Simulation summary

[DFT (r2SCAN)] syngenite (K2Ca(SO4)2·H2O): nearest-neighbour H–O distance = 0.98 Å, nearest-neighbour S–O distance = 1.47 Å, nearest-neighbour Ca–O distance = 2.39 Å, nearest-neighbour K–O distance = 2.68 Å
[hybrid DFT (HSE06)] BaPbTi2O6 (space group P4mm): formation energy from the elements = -2.78 eV atom⁻¹
[DFT (PBEsol)] C2 Si1 Ta2 V1 (space group I4mm): lowest zone-center optical phonon frequency (negative if imaginary) = 93.47 1/cm, phonon-induced electrical resistivity parallel to the basal plane at 300 K = 74.03 μΩ-cm, e-ph resistivity at 300 K (I ∥ c) = 1086 μΩ-cm, electron-phonon coupling constant λ = 0.970, electronic mean free path ℓ at 300 K = 3.190 nm
[DFT (PBE)] B1 dysprosium arsenide: unit-cell edge length a = 5.816 Å [experimental value: a = 5.79 Å (NaCl type, 298 K)]
[DFT (PBEsol)] Au5 Co1 (space group P4/mmm): unit-cell edge length a = 2.839 Å, unit-cell parameter c = 11.89 Å, mass per unit volume = 18.09 g/cm^3, average nearest-neighbour interatomic distance = 2.745 Å, minimum first-shell distance around Au = 2.652 Å, first-shell Au bond distance (max.) = 2.914 Å
[DFT (r2SCAN)] C2 Ge1 Si1 V4 (space group P-6m2): average volume per atom = 11.4 Å3/atom
[r2SCAN+rVV10] Ge1 Li2 Te4 U1 (space group P2/m): absolute value of the spin moment μS at the U site (SOC included) = 2.02 Bohr magnetons
[DFT (r2SCAN)] Al8 Ca3 Cu3 (space group C2/m): Ca-3d N(EF) per eV per Ca atom = 0.36, Cu-3d N(EF) per eV per Cu atom = 0.084, Al-3p N(EF) per eV per Al atom = 0.29
[r2SCAN+rVV10] Sr4IrCl3 (space group P2/c): E_hull = 98 meV/atom, cohesion energy = 4.05 eV atom⁻¹, mass per unit volume = 4.47 g/cm^3, SOC-corrected formation energy = -1.626 eV atom⁻¹
[DFT (r2SCAN)] La2CoCuAg (space group P21/m): second-order elastic constant C46 = 3.7 GPa
[r2SCAN+rVV10 with HSE06 band edges] Fm-3m NdS(100) on Fm-3m BaSe(100) (remark: this method failed a lab check: a barrier's change between two metals on one substrate; 4f levels left out): electron injection barrier = 0.107 eV, hole injection barrier = 2.56 eV
[DFT (r2SCAN)] Eu1 Lu1 Pd2 (space group P4/mmm): DOS(EF) = 0.56 per eV per atom
[DFT (r2SCAN)] Y2Pt2O7 (space group Fd-3m): electron Fröhlich coupling constant = 1.73, polaron binding energy E_pol (electron) = 80 meV, electron polaron mass = 1.7 mₑ, hole polaron coupling constant (Froehlich alpha) = 2.03, hole-polaron binding energy Eb = 94 meV, hole effective mass including the polaron correction = 2.4 mₑ
[DFT (r2SCAN)] Cd4STe3 (space group P-43m): average volume per atom = 32.6 Å3/atom
[r2SCAN and r2SCAN+rVV10] As1 P1 Sr2 Zn1 (space group Cmc21) (remark: signs depend on the cell's orientation): r42 = -0.83 pm/V, r13 = 0.60 pm/V, r23 = 0.36 pm/V, r51 = 0.21 pm/V, r33 = -0.20 pm/V
[DFT (r2SCAN)] Cr4 Mg1 S8 (space group R-3m): electron occupation of the 3d subshell per chromium atom = 4.7, mean energy of the filled chromium 3d states measured from the Fermi level = -2.19 eV, electron occupation of the 3p subshell per sulfur atom = 4.7, mean energy of the filled sulfur 3p states measured from the Fermi level = -2.83 eV
[r2SCAN+rVV10] As0.45Se0.38S0.17 glass (remark: a learned potential made the glass): harmonic cV at 500 K = 0.352 kJ/(kg K), harmonic cV at 600 K = 0.354 kJ/(kg K)
[r2SCAN+rVV10] Y4CS3 (space group I4/mmm), N substituting for S (site 1 of 2), 1 in 12: N(E) within ~0.4 eV of EF = 0.256 states/eV per atom
[r2SCAN+U] Ba1 Co1 Na2 O8 V2 (space group P-3): rigidity modulus = 34.0 GPa, elastic modulus (E) = 89.3 GPa, Poisson coefficient = 0.31, mass per unit volume = 4.21 g/cm^3, bulk modulus B = 79.1 GPa, universal anisotropy index A^U = 0.30
[DFT (PBEsol)] Al3 B1 P4 (space group Amm2): lowest zone-center optical phonon frequency (negative if imaginary) = 92.98 1/cm, average κL at 300 K = 37.10 W/mK, mean phonon thermal conductivity κph at 300 K, excluding phonon-isotope scattering = 37.22 W/mK
[DFT (r2SCAN)] Pt2 Ru3 Ta2 (space group C2/m): ε2 at 3 eV excluding the intraband (Drude) term = 25, ε2 at 5 eV excluding the intraband (Drude) term = 11
[DFT (r2SCAN)] Li(O2)4 (space group R-3m): rigidity modulus = 11 GPa, elastic modulus (E) = 28 GPa
[r2SCAN+rVV10] Br1 Hg2 Tl1 (space group Cmcm): principal EFG component Vzz at the Tl site = -4.67 ×10²¹ V/m², principal EFG component Vzz at the Br site = 0.36 ×10²¹ V/m², asymmetry parameter of the electric field gradient at Br = 0.67, absolute value of the nuclear quadrupole coupling constant of bromine = 2.67 MHz, maximum bromine nuclear quadrupole resonance (NQR) frequency = 1.43 MHz
[PET-MAD, on structures that it relaxed and DFT didn't] La2NiC (space group Cmcm), (010) surface (remark: on the LaC side of (010), C next to La, H to C): dissociative adsorption energy of CH4 with fragments on neighboring sites, relaxed and evaluated with a machine-learned potential = -0.31 eV
[DFT (r2SCAN)] C1 Ge1 Si6 Sn4 (space group P1), -1.5% biaxial strain in the (010) plane: unit-cell edge length a = 5.550 Å, lattice parameter b = 6.909 Å, unit-cell parameter c = 7.899 Å, mass per unit volume = 4.581 g/cm^3, average nearest-neighbour interatomic distance = 2.263 Å, minimum first-shell distance around Sn = 2.507 Å
[r2SCANh] Hf1 Mo2 (space group Fd-3m): unit-cell edge length a = 7.534 Å [experimental value: a = 7.545 Å (diffraction)]
[DFT (r2SCAN)] Ga1 Mg1 (space group I41/a): average atomic basin volume of magnesium from Bader analysis = 7.2 Å3, average atomic basin volume of gallium from Bader analysis = 30.7 Å3
[DFT (r2SCAN)] F2 Fr1 H1 O6 S2 (space group C2/c): E_hull = 0.0 meV/atom, mass per unit volume = 3.50 g/cm^3, SOC-corrected formation energy = -1.686 eV atom⁻¹
[DFT (r2SCAN)] Mo1 Nb6 Pd1 (space group I4/mmm), -1.5% biaxial strain in the (110) plane, other dimensions held: N(E) within ~0.2 eV of EF = 0.727 states/eV per atom, strain energy = 11.64 meV/atom, half-trace of the in-plane stress tensor (compression negative) = -6.891 GPa
[hybrid DFT (HSE06)] amorphous La2Si2O7, interstitial Cl, mean over sites (remark: this method missed its lab check; a learned potential made the glass): vertical (Franck–Condon) +1 → 0 transition level above the VBM = 5.36 eV, unrelaxed charge transition level, energy below E_CBM, +1 → 0 in the +1 geometry = 0.49 eV, vertical (Franck–Condon) 0 → -1 transition level above the VBM = 3.04 eV, unrelaxed charge transition level, energy below E_CBM, 0 → -1 in the 0 geometry = 2.81 eV
[PET-MAD-S 1.6 (machine-learned potential)] HgGeF6 (space group R-3) (remark: without LO-TO splitting): highest phonon wavenumber at q = 0 (without LO–TO splitting) = 624 1/cm
[DFT (r2SCAN)] Cu2 Np1 S4 Tl2 (space group C2/m): calculated direct band gap = 0.81 eV, calculated band gap including spin-orbit coupling = 0.43 eV